YPd3Al2 (P63/mmc, No. 194) by r²SCAN -> ħω_p (intraband, unscreened) 5.16 eV, minimum unscreened plasma energy over polarizations 4.32 eV, position of the lowest plasmon resonance 14.20 eV, plasmonic quality factor −ε_1/ε_2 at 633 nm 0.29, solar absorptance at zero transmittance 36 %, daylight transmittance of a 10 nm film 41 %
KIr2B2 (I4/mmm), (001) surface by r²SCAN -> work function φ 1.22 eV
CsRbPbF6 (P312, No. 149) by r²SCAN -> size of the Rb NMR quadrupolar coupling C_Q 17.6 MHz, max. NQR freq. (Rb) 8.81 MHz, V_zz at the Pb nucleus 5.87 ×10²¹ V/m², EFG asymmetry parameter η at the Pb site 0.00, V_zz at the F nucleus 13.3 ×10²¹ V/m², EFG asymmetry parameter η at the F site 0.05
η2-AlCu (C2/m) by PET-OMat-S (machine-learned potential) -> V/N 14.0 A^3/atom; vs experiment: volume = 14.03 Å³/atom (diffraction)
CsSbTeO6 (Imma) by r²SCAN+rVV10 -> V/N 14.8 A^3/atom
Ni3Rh4Ge (I4/mmm, No. 139) by r²SCAN (remark: metallic, and in good metals electrons carry most of the heat) -> bulk-to-shear modulus ratio 2.72, longitudinal speed of sound 5.55 km s⁻¹, speed of sound (transverse waves) 2.76 km s⁻¹, Debye-averaged speed of sound 3.09 km s⁻¹, T_D 394 K, minimum lattice thermal conductivity κ_min 1.1 W/mK
Ge3(PO4)F3 (R3) by r²SCAN -> energy above hull (E_hull) 24 meV per atom, atomization energy per atom 4.63 eV per atom, crystal density 3.47 g/cc
BaCaCdSe3 (Cmcm, No. 63) by r²SCAN+rVV10 -> E_f -1.79 eV per atom
Cu13O7 (C2/m, No. 12) by r²SCAN+U+rVV10 (remark: the magnetic order is undecided) -> largest site-resolved magnetic moment 0.48 Bohr magnetons, magnetization 0.04 T, energetic preference for ferromagnetism over the lowest-lying alternative ordering 0.0 meV per magnetic atom
RbSrBeCl5 (C2/c) by r²SCAN+rVV10 -> first-neighbor distance r(Be–Cl) 2.04 Å, first-neighbor distance r(Sr–Cl) 2.74 Å, first-neighbor distance r(Rb–Cl) 3.07 Å
Co7NiPt2 (P4/mmm, No. 123), double counting: fixed, bands: pbesol, kelvin: 600 by PBEsol+DMFT at 600 K with a fixed double counting, paramagnetic -> computed paramagnetic-phase band gap from dynamical mean-field theory 0.0 eV, DMFT mass enhancement 3.72, Sommerfeld parameter γ per f.u. in dynamical mean-field theory (DMFT) 375.9 mJ/(mol K²), largest long-lived local moment along one axis in paramagnetic DMFT 1.37 Bohr magnetons, maximum DMFT instantaneous local moment √⟨m_z²⟩ 1.79 Bohr magnetons
L12 Fe3Pt (Pm-3m, No. 221), uniaxially strained by +1.5% along [110] by r²SCAN -> V/N 13.0 A^3/atom; vs experiment: unstrained Fe3Pt (Pm-3m): volume = 14.49 Å³/atom (diffraction)